{"formula": "Al2PSb", "sg": "P3m1", "xc": "PET-OMat-S (machine-learned potential)", "V/N [Å³ per atom]": 25.3}
{"formula": "SnCdNa2S4", "sg": "No. 10", "xc": "r²SCAN+rVV10", "V/N [Å³ per atom]": 20.8}
{"formula": "CuAu-ordered AlGaN2", "sg": "No. 115", "case": "ε_biax = -0.5% in the (001) plane", "xc": "r²SCAN+rVV10", "V/N [Å³ per atom]": 10.8}
{"formula": "ThGeO4", "sg": "No. 40", "case": "non-spin-polarized", "xc": "DFT-r2SCAN", "V/N [Å³ per atom]": 13.9, "measured": "ThGeO4 (I41/amd): volume 14.24 Å³/atom (diffraction)"}
{"formula": "NaSbO2", "sg": "P21/m", "xc": "HSE06+D3", "V/N [Å³ per atom]": 14.5}
{"formula": "Rh6LuSiAs3", "sg": "No. 187", "xc": "DFT-r2SCAN", "V/N [Å³ per atom]": 15.1}
{"formula": "Ga3SrTe4", "sg": "No. 166", "xc": "r²SCAN+rVV10", "V/N [Å³ per atom]": 33.3}
{"formula": "U3NaO8", "sg": "No. 189", "xc": "r²SCAN+rVV10", "V/N [Å³ per atom]": 14.3}
{"formula": "AlTa", "sg": "No. 164", "xc": "DFT-PBEsol", "V/N [Å³ per atom]": 16.9}
{"formula": "VCu2KS4", "sg": "No. 40", "xc": "DFT-r2SCAN", "V/N [Å³ per atom]": 22.1}
{"formula": "YNbB4", "sg": "Immm", "xc": "DFT-r2SCAN", "V/N [Å³ per atom]": 10.4}
{"formula": "Ba4NaAs3O", "sg": "No. 140", "xc": "r²SCAN+rVV10", "V/N [Å³ per atom]": 29.8}